{"compound": "Cs2LaPrSe4", "space_group": "#10", "method": "HSE06", "remark": "4f levels left out", "computed least direct gap [eV]": 2.73}
{"compound": "Rb2NaBaF6", "space_group": "Fm-3m", "method": "LAK", "remark": "doubtful: the average over energy may be far from the value at the Fermi level itself, and can even change the other way", "density of states within about 0.2 eV of the Fermi level [states/eV per atom]": 1.253}
{"compound": "bixbyite In2O3", "system": "(C(O) + C(O)) complex", "method": "HSE06", "remark": "C_O(+6) may not be converged; a level of C_O–C_O may be missing", "binding energy (positive if they attract) (Fermi level at mid-gap) [eV]": -0.85}
{"compound": "Sr2AuRhO6", "space_group": "#12", "method": "r²SCAN", "energy above hull [meV/atom]": 60, "cohesive energy [eV/atom]": 4.57, "density [g/cm³]": 6.87, "formation energy with spin-orbit coupling [eV/atom]": -1.628}
{"compound": "PdN2Se", "space_group": "Cmcm", "method": "r²SCAN+rVV10", "states at the Fermi level [per eV per atom]": 0.16}
{"compound": "YOI on MoSeTe", "method": "r²SCAN+rVV10", "binding energy [meV/Å²]": 13.2, "spacing [Å]": 3.91, "interface dipole [eV]": -0.0776}
{"compound": "Ba2CuIrO6", "space_group": "#139", "method": "r²SCAN+U", "mean Bader basin volume (Ba) [Å³]": 21.1, "mean Bader basin volume (Cu) [Å³]": 8.9, "mean Bader basin volume (Ir) [Å³]": 10.3, "mean Bader basin volume (O) [Å³]": 11.9}
{"compound": "Cs2TiCl6", "space_group": "#225", "method": "r²SCAN+rVV10", "rms displacement along one axis at 298 K (Cs) [Å]": 0.155, "rms displacement along one axis at 298 K (Ti) [Å]": 0.137, "rms displacement along one axis at 298 K (Cl) [Å]": 0.154}
{"compound": "Ag3Zn4Al2", "space_group": "#12", "method": "r²SCAN", "permittivity at 633 nm (ε1)": -21, "permittivity at 633 nm (ε2)": 18}
{"compound": "Hf2SSe3", "space_group": "#156", "system": "Bi(Hf) (next to 6 Se), site fraction 1/8", "method": "r²SCAN+D3(BJ)", "substitution energy [eV]": 4.79}
{"compound": "IrPtNi2Al4", "space_group": "#107", "method": "r²SCAN", "elastic constant C33 [GPa]": 223.5, "elastic constant C44 [GPa]": 120.3, "Poisson's ratio (Hill average)": 0.352, "longitudinal speed of sound in a polycrystal [km/s]": 5.381, "transverse speed of sound in a polycrystal [km/s]": 2.573, "elastic Debye temperature [K]": 366.5}
{"compound": "CaBi2TaO8", "space_group": "#65", "method": "r²SCAN", "shear modulus [GPa]": 69.2, "Young's modulus [GPa]": 180, "Poisson ratio": 0.30, "density [g/cm³]": 7.68, "hydrostatic bulk modulus [GPa]": 146, "universal anisotropy index": 1.9}
{"compound": "ZnAl4O7", "space_group": "#15", "method": "r²SCAN", "bulk modulus [GPa]": 146}
{"compound": "Rh2TaGe", "space_group": "#139", "method": "r²SCAN", "resistivity times mean free path along worst axis [×10⁻¹⁶ Ω m²]": 13.4}
{"compound": "Ag2CdSnTe4", "space_group": "#121", "method": "r²SCAN+rVV10", "remark": "without LO-TO splitting", "highest zone-center phonon frequency [cm⁻¹]": 186}
{"compound": "LuNi3", "space_group": "#221", "method": "r²SCAN", "volume [Å³ per atom]": 13.3}
{"compound": "Co(HSeO3)2·2H2O", "space_group": "P21/c", "method": "HSE06", "sizes of the largest moments within atomic spheres (Co) [μB]": 2.63}
{"compound": "WN2", "space_group": "Fd-3m", "method": "LDA", "lowest optical phonon at the zone centre (negative if imaginary) [cm⁻¹]": 75.62}
{"compound": "Li4TcO4", "space_group": "#2", "method": "HSE06", "computed band gap [eV]": 3.21}
{"compound": "ferroelectric CsH2AsO4", "method": "r²SCAN", "strongest Raman line [cm-1]": 824, "strongest Raman line percent of area": 25, "strongest Raman line efficiency [×10⁻⁹ per cm per sr]": 82, "total Raman efficiency [×10⁻⁹ per cm per sr]": 330, "mean electronic permittivity": 2.41}
{"compound": "Sr3CdO4", "space_group": "#221", "method": "r²SCAN+rVV10", "bulk modulus [GPa]": 105}
{"compound": "BaAgAu4In2", "space_group": "#166", "method": "r²SCAN", "interband ε2 (3 eV)": 7.7, "interband ε2 (5 eV)": 4.4}
{"compound": "TlLuSe2", "space_group": "#166", "system": "at T = 300 K", "method": "r²SCAN+rVV10", "lattice thermal conductivity (a) [W/(m K)]": 1.7, "lattice thermal conductivity (b) [W/(m K)]": 1.7, "lattice thermal conductivity (c) [W/(m K)]": 1.3}
{"compound": "BaIr2Zn", "space_group": "R3m", "method": "r²SCAN", "formation energy [eV per atom]": -0.33}
{"compound": "Li2MgSnSe4", "space_group": "#7", "method": "r²SCAN", "volume [Å³ per atom]": 25.8}
{"compound": "Ba2LaPt", "space_group": "#38", "method": "r²SCAN+rVV10", "net spin moment (with spin-orbit coupling) [μB per formula unit]": 0.14}
{"compound": "AcInTeO6", "space_group": "#163", "method": "HSE06", "computed band gap [eV]": 4.48}
{"compound": "Y2Ir3Ge5", "space_group": "#72", "method": "r²SCAN", "computed band gap with spin-orbit coupling [eV]": 0.00, "observed": "band gap = 0 eV (a metal, no gap)"}
{"compound": "InAu2Bi", "space_group": "#1", "method": "HISS+SOC", "density of states within about 0.4 eV of the Fermi level [states/eV per atom]": 0.331}
{"compound": "Mg5Rh6As", "space_group": "#71", "method": "r²SCAN", "states at the Fermi level per eV per atom of its element (Rh 4d)": 0.40, "states at the Fermi level per eV per atom of its element (As 4s)": 0.021, "states at the Fermi level per eV per atom of its element (As 4p)": 0.20}
{"compound": "Sr2Pd3Cu", "space_group": "#194", "method": "r²SCAN", "quadrupole coupling size (Pd) [MHz]": 187, "highest NQR line (Pd) [MHz]": 56.1, "field gradient Vzz (Cu) [×10²¹ V/m²]": -5.81, "field gradient's asymmetry (Cu)": 0.00, "quadrupole coupling size (Cu) [MHz]": 30.9, "highest NQR line (Cu) [MHz]": 15.4}
{"compound": "KAgSnBr6", "space_group": "#163", "method": "r²SCAN+rVV10", "electrons per atom (filled shells, K 3p)": 6.0, "band centre from the valence band top (filled shells, K 3p) [eV]": -12.66, "electrons per atom (filled shells, Ag 4d)": 9.9, "band centre from the valence band top (filled shells, Ag 4d) [eV]": -1.85, "electrons per atom (filled shells, Sn 5s)": 1.2, "band centre from the valence band top (filled shells, Sn 5s) [eV]": -8.08}